Simulation summary

formula; symmetry; system; lab value; method; remark; result
tetragonal Br6 Fr2 V1; I4/mmm, tetragonal; -; -; r2SCAN+U+rVV10 shifted to the HSE06 gap; -; "n(0) 2.08; high-frequency relative permittivity 4.34; refractive index at a wavelength of 589 nm 2.86; optical birefringence (λ → ∞) 0.065; birefringence at a wavelength of 589 nm 0.186; threshold energy for direct absorption of 1 per micrometer 1.97 eV"
triclinic C12H12O3S; P-1, triclinic; -; -; r2SCAN + SOC; -; "spin-orbit-induced spin splitting in the valence band 0.00 meV; valence-band spin-splitting strength αv 0.00 eV Å; conduction-electron spin splitting 0.00 meV; conduction-band spin-splitting coefficient α 0.00 eV Å"
K2LiSb; R3m; -; -; PBEsol; doubtful; "mean high-frequency relative permittivity 7.385; κl,avg (300 K) 1.178 W/(m K); κ_lat ⊥ c at 300 K 1.345 W/(m K); phonon thermal conductivity along the c-axis at 300 K 0.844 W/(m K); average lattice thermal conductivity of the isotopically pure crystal at 300 K 1.185 W/(m K); direction-averaged n(0) 2.718"
orthorhombic Mg1 S2 Te1 Zn2; Imm2, orthorhombic; (100)-oriented surface, t_film = 10.0 Å; -; HSE12; -; calculated lowest direct bandgap 2.831 eV
orthorhombic antiperovskite Ca3GeO; Pnma, orthorhombic; -; -; r2SCAN + SOC; The undoped crystal's own electrons and holes change the coefficient by 10 μV/K or more up to 10¹⁸ per cm³ at 600 K and up to 10¹⁹ at 900 K, and the second set's often at heavier doping and lower temperature too. Those values hang on the gap, and on giving electrons and holes the same relaxation time. r2SCAN usually makes a gap too narrow. HSE06 gives these bands a gap of 0.65 eV; Seebeck tensor component Saa at 900 K without doping 24 μV/K
tetragonal Al2 As4 Ca1 Sn1; I-42m, tetragonal; -; -; r2SCAN+rVV10; -; "density 3.98 g cm⁻³; energy relative to competing phases 155 meV per atom; atomization energy per atom 3.69 eV per atom"
rhombohedral B2 Ba1 Mn1 O6; R-3, rhombohedral; for T = 600 K; -; r2SCAN+U; -; "frequency ω at which the normalized cumulative κL reaches 50% 64 cm⁻¹; frequency ω at which the normalized cumulative κL reaches 90% 327 cm⁻¹"
Na2TaNbO4; P-3m1; -; -; r²SCAN; -; V/N 10.9 Å^3/atom
Rb2Na2AuBr2Cl; P2/m; -; -; vdW-DF3-opt2; doubtful; orientationally averaged effective hole mass (harmonic average) 1.004 m0
rhombohedral Ba2 La1 O6 Ru1; R-3, rhombohedral; uniaxial strain ε = +1% along [0001]; unstrained Ba2 La1 O6 Ru1 (P-1): ordered moment = 1.96 μB (powder, for Ru, neutron diffraction); HSE06; not the ground state; "largest single-site spin moment (m_max) 1.888 μ_B; ΔE vs. the undeformed cell 0.500 meV per atom; uniaxial stress (tension positive) 0.997 GPa"
orthorhombic Br2 O1 Ru1; Immm, orthorhombic; -; -; r2SCAN+rVV10; -; "distance to the convex hull 0.0 meV per atom; atomization energy per atom 3.83 eV per atom; density 5.57 g cm⁻³"
Mg2CoNiIr2; Cmcm; -; -; r²SCAN; -; enthalpy of formation -0.25 eV per atom
NiSb(10-11) on a SrS(100) substrate; -; -; -; r2SCAN+rVV10; this method failed a lab check: work of separation; interface separation energy 1.00 J/m^2
orthorhombic Cu5 Pd1 Si2; Immm, orthorhombic; -; -; r²SCAN; -; "absorptive part of the interband relative permittivity at 0.5 eV 52; absorptive part of the interband relative permittivity at 0.75 eV 37; absorptive part of the interband relative permittivity at 1 eV 26; absorptive part of the interband relative permittivity at 1.25 eV 26; absorptive part of the interband relative permittivity at 1.5 eV 23; absorptive part of the interband relative permittivity at 2 eV 13"
trigonal Cr1 Li1 O4 Rb1; P31c, trigonal; -; -; r²SCAN; -; "per-axis rms displacement of Rb atoms from equilibrium at 0 K 0.054 Å; per-axis rms displacement of Li atoms from equilibrium at 0 K 0.084 Å; per-axis rms displacement of Cr atoms from equilibrium at 0 K 0.044 Å; per-axis rms displacement of O atoms from equilibrium at 0 K 0.074 Å"
tetragonal Cd1 Se2 Zn1; P-4m2, tetragonal; point defect Se_i; -; r2SCAN+rVV10 with HSE06 band edges; -; PL band width W(300 K) for electron capture by the +1 state 0.27 eV
orthorhombic O4 Sr2 Zr1; Pbam, orthorhombic; point defect Li_Sr; -; r2SCAN with HSE06 band edges; -; "(0/-) CTL above the VBM 1.04 eV; (0/-) CTL below the CBM 4.07 eV"
K2PbCdI6; R3; -; -; r2SCAN+rVV10; -; "Cd 4d-band center vs. VBM (occupied states) -7.91 eV; 5p-projected electron count per I site in the occupied bands 5.5; I 5p-band center vs. VBM (occupied states) -1.26 eV"
tetragonal Co4 Sn6 Zr1; I-42m, tetragonal; -; -; r²SCAN; -; "plasma frequency ωp 2.62 eV; r.m.s. Fermi speed 3.17 ×10⁵ m/s; ρ·λ 23.9 ×10⁻¹⁶ Ω m²; lowest Drude plasma frequency 2.58 eV; max. plasma freq. 2.70 eV; figure of merit ρλ along the optimal transport axis 21.6 ×10⁻¹⁶ Ω m²"
K4MgCrMo2O12; P-3; -; -; r²SCAN; -; enthalpy of formation -2.28 eV per atom
orthorhombic Cd1 F6 K1 Pd1; Imma, orthorhombic; -; -; r²SCAN; -; "distance to the convex hull 53 meV per atom; atomization energy per atom 3.44 eV per atom; density 4.46 g cm⁻³"
Sr29La2O32; I4/mmm; -; -; r²SCAN; -; V/N 17.5 Å^3/atom
orthorhombic Ga8 Rh3 Y3; Immm, orthorhombic; -; -; r²SCAN; -; phonon energy ħω below which 50% of the resistivity ρ(77 K) arises 13 meV
orthorhombic Ba1 Ga4 Pt1; Cmcm, orthorhombic; -; -; r²SCAN; -; "absorptive part of the interband relative permittivity at 0.5 eV 89; absorptive part of the interband relative permittivity at 0.75 eV 65; absorptive part of the interband relative permittivity at 1 eV 45; absorptive part of the interband relative permittivity at 1.25 eV 41; absorptive part of the interband relative permittivity at 1.5 eV 33; absorptive part of the interband relative permittivity at 2 eV 19"